DFT results

Al₃P₂As (space group I4̄m2) / HSE06@PBE / calculated min. direct gap 2.586 eV
B2NAs (space group P-4m2), +2% biaxial strain in the (001) plane, other dimensions held / r2SCAN+rVV10 / calculated min. direct gap 0.183 eV
rock-salt MgO, under 1.5 GPa pressure / B3LYP / calculated min. direct gap 7.042 eV; vs expt.: MgO (Fm-3m) at ambient pressure: band gap 7.8 eV
SrMg₂As₂ (space group P3̄m1), at the lattice parameters of CaMg₂As₂ / r2SCAN+D4 / calculated min. direct gap 2.577 eV
MgAgAs-type ScAuSn / LDA (VWN) / calculated min. direct gap 1.382 eV
cubic diamond (C), under 3 GPa pressure / GW (G₀W₀@PBE) / calculated min. direct gap 7.461 eV; vs expt.: C (diamond, Fd-3m) at ambient pressure: smallest direct gap 7.12 eV (onset of direct absorption, natural diamond, optical absorption)
HfPtSi (space group F4̄3m), (111)-plane biaxial strain: -1.5% / rSCAN / calculated min. direct gap 2.367 eV
HfZrO4 (space group P21/m) / HSE06@PBE / calculated min. direct gap 6.341 eV
PtSeTe, 2D slab, parallel-stacked bilayer, Te on top of Se / HSEsol / calculated min. direct gap 0.912 eV
FeAs₂ (space group Pnnm), uniaxial [100] strain of +1.5% / LDA (VWN) / calculated min. direct gap 0.447 eV
halite (NaCl) / GGA-PBE / calculated min. direct gap 5.195 eV; vs expt.: band gap 8.61 eV (NaCl structure)
Ba₂S₃(1 1 0) slab (space group I4₁md), 4.2-Å-thick slab / GGA-PBEsol / calculated min. direct gap 1.797 eV
Bi2SbGaTe6 (space group Cm), sheet, 1 layer / DFT-LDA / calculated min. direct gap 0.681 eV
ordered Sc₀.₅In₀.₅N (space group P3m1), (0001)-plane biaxial strain: +3.6% / GGA-PBEsol / calculated min. direct gap 0.779 eV
RbLaS2 (space group R-3m) / GW (G₀W₀@PBEsol) / calculated min. direct gap 4.003 eV
ordered Ge₀.₅Si₀.₅S₂ (space group I4̄), uniaxial [001] strain of +3% / LDA (VWN) / calculated min. direct gap 2.304 eV